Simulation summary

1. C (Fd-3m), Ge on C's site next to interstitial C: HSE06 (remark: Ge_C–C_i(-2) may not be converged; shallow levels aren't counted) lowest stable net charge -2 e
2. CuRhO2(10-14) on top of Ca4As2O(001): r2SCAN+rVV10 with HSE06 band edges band offset VBM(CuRhO2) − VBM(Ca4As2O) -0.56 eV
3. Ni2Cu2Al3 (I4mm), +2.4% biaxial strain in the (001) plane, other dimensions held: HSE06 mean density of states in a window of roughly ±0.2 eV centred on E_F 0.254 states/eV per atom, energy difference ΔE with respect to the unstrained lattice 12.90 meV atom⁻¹, direction-averaged in-plane stress σ_ip (positive for tension) 6.583 GPa
4. RaCr2Bi2 (I4/mmm), at 1 GPa: TM magnetic moment 0.00 μB per atom
5. amorphous Si0.6P0.4O2.2 on GaN: r2SCAN (remark: a learned potential made the glass) volumetric mass density of the gate dielectric 2.073 g/cm^3, high-frequency dielectric constant of the insulator 2.036
6. Y2PdGa (P21/m): r2SCAN C44 43.8 GPa, C55 23.0 GPa, C66 44.5 GPa, C15 -4.5 GPa, C25 2.8 GPa, C35 5.8 GPa
7. TaCoGa5 (P4/mmm): r2SCAN shortest Co–Ga bond length 2.41 Å, d_NN(Ga–Ga) 2.57 Å, shortest Ta–Ga bond length 2.79 Å
8. NaC (P-62m): r2SCAN volume per atom 16.2 Å3/atom [experimental value: NaC (I41/acd): volume 17.13 Å³/atom (diffraction)]
9. ZrRu3C (Pm-3m): r2SCAN magnetic moment 0.00 μB per atom
10. Fe3Co (P4/nmm): r2SCAN magnetic moment 2.47 μB per atom [experimental value: Fe3Co (phase not stated): saturation moment per atom 2.5 μB (approximate peak value of Fe-Co alloys near this composition)]
11. CsKHfO3 (Cmcm): HSE06 computed min. direct gap 5.15 eV, computed E_g^SOC 5.11 eV, computed minimum direct band gap with spin-orbit coupling 5.14 eV
12. CsGa(SeO4)2 (0001) (R-3): band alignment in G0W0 (on r2SCAN's bands) surface G₀W₀ ionization energy (IE) of the lowest-energy facet 7.87 eV, depth of the G0W0 conduction band minimum below the vacuum level at the most stable surface 1.19 eV